Calculations on BaLuIO6 [P312] with r2SCAN yield an E_above_hull of 0.0 meV atom⁻¹, a cohesive energy of 4.81 eV/atom, a density of 5.97 g/cm³ and a ΔHf (incl. SOC) of -2.061 eV/atom.
Calculations on CdMg5Te6 [P3m1] with HSE06 yield a theoretical smallest direct gap of 2.585 eV, a Voigt–Reuss–Hill shear modulus of 13.86 GPa, a Hill-averaged Young's modulus of 37.05 GPa, an elastic tensor component C11 of 60.04 GPa, an elastic tensor component C12 of 28.67 GPa and an elastic tensor component C13 of 24.91 GPa.
Calculations on Li3SbSeS3 [Cm] with r2SCAN (remark: doubtful) yield a me* of 0.84 mₑ.
Calculations on Li6CoBr6Cl2 [R-3m] with r2SCAN+U yield a closest Co–Br contact distance of 2.61 Å, a closest Li–Br contact distance of 2.68 Å and a closest Li–Cl contact distance of 2.68 Å.
With r2SCAN+rVV10, we obtain for Ba4N2HI [R-3m] a me* of 0.77 mₑ.
Calculations on Lu2Se3 [Fddd] with r2SCAN+rVV10 yield a conduction-band density-of-states effective mass of 0.88 mₑ, a conduction band effective density of states Nc at 300 K of 2.1e+19 cm^-3, a CB1–CB2 separation of 0.00 eV, an effective mass (holes) of 0.69 mₑ, a mh* (DOS) of 1.1 mₑ and a Nv at 300 K of 2.9e+19 cm^-3.
Calculations on La3Pt2Ag2Ge4 [Immm] with r2SCAN yield an orbital-resolved DOS at EF for La 5d (eV⁻¹ per La atom) of 0.78, an orbital-resolved DOS at EF for La 4f (eV⁻¹ per La atom) of 0.10, an orbital-resolved DOS at EF for Pt 5d (eV⁻¹ per Pt atom) of 0.34, an orbital-resolved DOS at EF for Ag 4d (eV⁻¹ per Ag atom) of 0.10, an orbital-resolved DOS at EF for Ge 4s (eV⁻¹ per Ge atom) of 0.022 and an orbital-resolved DOS at EF for Ge 4p (eV⁻¹ per Ge atom) of 0.58.
With r2SCAN, we obtain for SrPd2Ag [R-3m] a stiffness coefficient c11 of 139 GPa, a stiffness coefficient c12 of 70.1 GPa, a stiffness coefficient c13 of 59.7 GPa, a stiffness coefficient c33 of 155 GPa, a stiffness coefficient c44 of 28.8 GPa and a stiffness coefficient c14 of 7.0 GPa.
Calculations on SrAuSb [P63/mmc] with r2SCAN+rVV10 yield an average volume per atom of 28 Å3/atom. In the lab, it shows a volume of 27.40 Å³/atom (diffraction).
Calculations on MnNbVO6 [Cm] with r2SCAN+U shifted to the HSE06 gap yield a theoretical absorption onset relative to the band gap of 0.11 eV, a lowest photon energy with direct absorption coefficient α_dir ≥ 10 μm⁻¹ of 3.17 eV, a coefficient of direct absorption for 589 nm light of 0.00 per μm and an ideal solar cell efficiency η (thickness L = 0.5 μm, direct absorption) of 11.4 %.
Calculations on Ti3TaGe2C2 [P3m1] with r2SCAN yield an average net Bader charge per Ti atom of 1.53 e, an average net Bader charge per Ta atom of 1.43 e, an average net Bader charge per Ge atom of -0.99 e and an average net Bader charge per C atom of -2.03 e.
With r2SCAN+U+rVV10, we obtain for Mn3SBr7 [P3] an average volume per atom of 26 Å3/atom.
Calculations on BaYNiO4 [I4mm] with r2SCAN+U yield a closest Ni–O contact distance of 1.91 Å, a closest Y–O contact distance of 2.23 Å and a closest Ba–O contact distance of 2.49 Å.
Calculations on Mo(100) grown on Ba3SiO5(001) with r2SCAN+rVV10 yield a d_min (film–substrate) of 2.06 Å and an interface dipole of 3.44 eV.
Calculations on Co2UN2 [P21/c] with r2SCAN yield a density of 10.93 g/cm³, an energy above the convex hull of competing phases of 58 meV atom⁻¹, a cohesive energy of 5.78 eV/atom and a DOS at EF of 0.53 per eV per atom.
Calculations on amorphous Si68Al19Zr13 oxide with r2SCAN+rVV10 (remark: a learned potential made the glass; the cells have voids; this method failed its lab check; its conductivities tend to be low) yield a κAF at 100 K of 0.423 W/m-K, a κAF at 150 K of 0.580 W/m-K, a κAF at 200 K of 0.689 W/m-K, a κAF at 250 K of 0.768 W/m-K, a κAF at 400 K of 0.910 W/m-K and a κAF at 500 K of 0.962 W/m-K.